| compound | symmetry | system | theory | remark | result | observed |
|---|---|---|---|---|---|---|
| Heusler ScPd2Al | Fm-3m | - | r2SCAN | - | energy of formation -0.96 eV/atom | - |
| Gd2SbI2 | P-3m1 | 155Gd Mössbauer spectrum | r2SCAN+rVV10 | - | isomer shift against a source in SmPd3 (Gd) 0.62 mm/s; quadrupole coupling (Gd) -0.19 mm/s; field gradient Vzz (Gd) -0.43 ×10²¹ V/m²; field gradient's asymmetry (Gd) 0.00 | - |
| C13H15NO5S | P-1 | - | r2SCAN+rVV10 | - | energy of formation -0.27 eV/atom | - |
| Ni4Pt3 | Immm | - | r2SCAN | - | interband ε2 (0.5 eV) 94; interband ε2 (0.75 eV) 53; interband ε2 (1 eV) 43; interband ε2 (1.25 eV) 38; interband ε2 (1.5 eV) 34; interband ε2 (2 eV) 23 | - |
| PtCuZn2 | Pmmn | - | r2SCAN | - | volume 13.4 Å³/atom | - |
| Sc3BiAs4O16 | P2 | - | HSE06 | - | hole mass (harmonic mean over directions) 1.216 m_e; energy of mixing from BiAsO4 and ScAsO4 in the Pbcn structure 17.37 meV/atom | - |
| CaZnMn3Si5O15 | P-1 | - | r2SCAN+U | - | elastic constant (C24) -5.2 GPa; elastic constant (C25) -0.9 GPa; elastic constant (C26) 6.0 GPa; elastic constant (C34) 11.9 GPa; elastic constant (C35) 10.7 GPa; elastic constant (C36) -2.5 GPa | - |
| Li2PdIn | F-43m | - | r2SCAN | - | mean Bader basin volume (Li) 3.6 Å³; mean Bader basin volume (Pd) 29.7 Å³; mean Bader basin volume (In) 27.2 Å³ | - |
| Ti(CO3)2 | Pa-3 | interstitial H | r2SCAN+rVV10, against HSE06's band edges | - | defect's donor level, below the conduction-band bottom 0.73 eV; defect's deepest level, from the nearer band edge 0.73 eV; formation energy of interstitial H⁺ at the valence-band top -2.37 eV | - |
| B1 LaBi(100) contact on tetragonal InGaP2(112) [zincblende (110)] | - | - | r2SCAN+rVV10 with HSE06 band edges | this method failed a lab check: a barrier's change between two metals on one substrate | electron barrier 0.76 eV; hole barrier 1.02 eV | - |
| Ca13Pt2 | P-1 | - | r2SCAN | - | mean Bader charge (Ca) 0.59 e; mean Bader charge (Pt) -3.52 e | - |
| Fe7Co2 | P-3m1 | - | r2SCAN | - | density of states within about 0.4 eV of the Fermi level 0.506 states/eV per atom; spin polarisation near the Fermi level -44.07 %; largest spin moment on one atom 2.894 μB | - |
| 4H-SiC with an amorphous Er0.6La0.4O1.5 overlayer | - | - | r2SCAN | a learned potential made the glass | insulator density 7.516 g/cm³; insulator's optical permittivity 3.934 | - |
| SrSnS2 | Pmn21 | - | r2SCAN+rVV10 shifted to the HSE06 gap | - | calculated onset above band gap 0.03 eV; onset of direct absorption at 10 per μm 1.87 eV; direct absorption at 589 nm 12 per μm; efficiency of an ideal solar cell 0.5 μm thick by direct absorption 31.9 % | - |
| Mg2TiO3 | R-3m | (01-18) slab | r2SCAN | - | surface energy 1.34 J/m2 | - |
| K2CaSnBr6 | R3 | 119Sn Mössbauer spectrum | r2SCAN+rVV10 | - | isomer shift against CaSnO3 or SnO2 (Sn) 4.26 mm/s; quadrupole splitting (Sn) -0.06 mm/s; field gradient Vzz (Sn) 0.76 ×10²¹ V/m²; field gradient's asymmetry (Sn) 0.00 | - |
| monoclinic ZrO2 | P21/c | defect pair of Zr-site Ca and Zr-site Sc | HSE06 | - | net spin moment (charge -3) 0 μB | - |
| CsNdCuTe3 | Cmcm | (1 3 2) slab | r2SCAN+rVV10 | - | work function 4.58 eV | - |
| C10H6BrN3S | P-1 | - | r2SCAN+rVV10 | - | volume 11.7 Å³/atom | volume = 12.44 Å³/atom (293 K, diffraction) |
| 1T-HfS2 | - | uniaxially strained by +2.4% along [1-100] | M05 | - | calculated band gap 2.78 eV | unstrained HfS2 (P-3m1): band gap = 1.9 eV |
| Fe2CoB2 | Cmmm | (1 3 1) slab | r2SCAN | - | surface energy 2.56 J/m2 | - |
| BaSr6PbBe4Ti7O26 | P1 | - | r2SCAN | - | volume 11.6 Å³/atom | - |
| Cs2Ru(NO)(C2O4)Cl3 | P-1 | - | r2SCAN | - | elastic constant (C24) 1.2 GPa; elastic constant (C25) 0.3 GPa; elastic constant (C26) 0.6 GPa; elastic constant (C34) 3.5 GPa; elastic constant (C35) 0.9 GPa; elastic constant (C36) 0.4 GPa | - |
| Pmn21 Ag3PS4(010) on Fm-3m CaF2(111) | - | - | r2SCAN+rVV10 | - | work of separation 0.36 J/m²; shortest distance across 2.60 Å; interface dipole 0.45 eV | - |
| Hf3ZrBi2P2 | P3m1 | (11-20) surface, 7.6 Å film | HSE06 | - | calculated band gap 0.00 eV | - |
| Cs2NaNdBr6 | Fm-3m | - | HSE06 | 4f levels left out | calculated band gap 5.30 eV | - |
| orthorhombic InOF(011)/zircon-type ThSiO4(100) interface | - | - | r2SCAN+rVV10 | - | work of separation 1.50 J/m²; shortest distance across 2.10 Å; interface dipole 0.01 eV | - |
| cristobalite-type PNO | I212121 | uniaxially strained by -0.8% along [100] | PBEsol | - | calculated band gap 5.07 eV | - |
| amorphous Hf56La35Si9 oxide | - | - | r2SCAN+rVV10 | a learned potential made the glass | density 7.67 g/cm³ | - |
| Ba2IrAu | P21/m | - | r2SCAN | - | spin polarisation of the current, negative for the minority spin 0.00 %; lowest plasma frequency of any direction 2.11 eV; highest plasma frequency of any direction 2.99 eV; resistivity times mean free path 27.9 10⁻¹⁶ Ω m²; resistivity times mean free path, along the best axis 21.1 10⁻¹⁶ Ω m²; resistivity times mean free path, along the worst axis 36.2 10⁻¹⁶ Ω m² | - |
| amorphous Si0.11C0.56O0.05H0.28 (1.690 g/cm3) | - | - | r2SCAN+rVV10 | a learned potential made the glass | Young's modulus 66.611 GPa; mean bond length 1.599 Å; formation energy 0.034 eV/atom; pressure -0.649 GPa | - |
| ZnGa8 | I4/mmm | - | r2SCAN | - | states at the Fermi level per eV per atom of its element (Zn 3d) 0.010; states at the Fermi level per eV per atom of its element (Ga 4s) 0.11; states at the Fermi level per eV per atom of its element (Ga 4p) 0.27 | - |